Simulation summary

According to linear response in r2SCAN, YZrN2 (I41/amd) has an electron-phonon coupling λ of 0.64.

At the linear response in r2SCAN level, monoclinic BeNb$_{2}$Ge (P2$_{1}$/m, No. 11) shows an electron-phonon coupling λ of 0.18.

At the linear response in r2SCAN level, trigonal Ti$_{5}$AlC$_{3}$H (P3m1, No. 156) shows an electron-phonon coupling λ of 0.39.

According to linear response in PBEsol, ErNb4C5 (R-3m, no. 166) has an electron-phonon coupling λ of 0.76.

According to linear response in PBEsol, rock-salt InTe has an electron-phonon coupling λ of 0.63. In experiments on InTe (Fm-3m), the electron–phonon coupling constant is 0.63 (cubic rocksalt, by McMillan's formula, specific heat with McMillan formula).

According to linear response in PBEsol, AcSiH (Cmcm) has an electron-phonon coupling λ of 0.26.

At the linear response in PBEsol level, Ti2NbAs (P42/mmc) shows an electron-phonon coupling λ of 1.20.

At the linear response in PBEsol level, PdHgCd2 (I4/mmm) shows an electron-phonon coupling λ of 0.36.

According to linear response in r2SCAN, tetragonal CuNaH$_{3}$ (I4/mmm, No. 139) has an electron-phonon coupling λ of 0.48.

At the linear response in PBEsol level, LiZrRuGe (F-43m) shows an electron-phonon coupling λ of 0.95.

At the linear response in r2SCAN level, cubic Pt$_{3}$NaO$_{4}$ (Pm$\bar{3}$n, No. 223) shows an electron-phonon coupling λ of 0.08.

At the linear response in PBEsol level, tetragonal PdZr$_{2}$ (I4/mcm, No. 140) shows an electron-phonon coupling λ of 0.84.

According to linear response in r2SCAN, trigonal CdLi$_{4}$B$_{4}$ (P$\bar{3}$m1, No. 164) has an electron-phonon coupling λ of 0.49.

At the linear response in PBEsol level, cubic PdNaH$_{3}$ (Pm$\bar{3}$m, No. 221) shows an electron-phonon coupling λ of 0.31.

According to linear response in r2SCAN, rhombohedral MoB$_{3}$ (R$\bar{3}$m, No. 166) has an electron-phonon coupling λ of 0.24.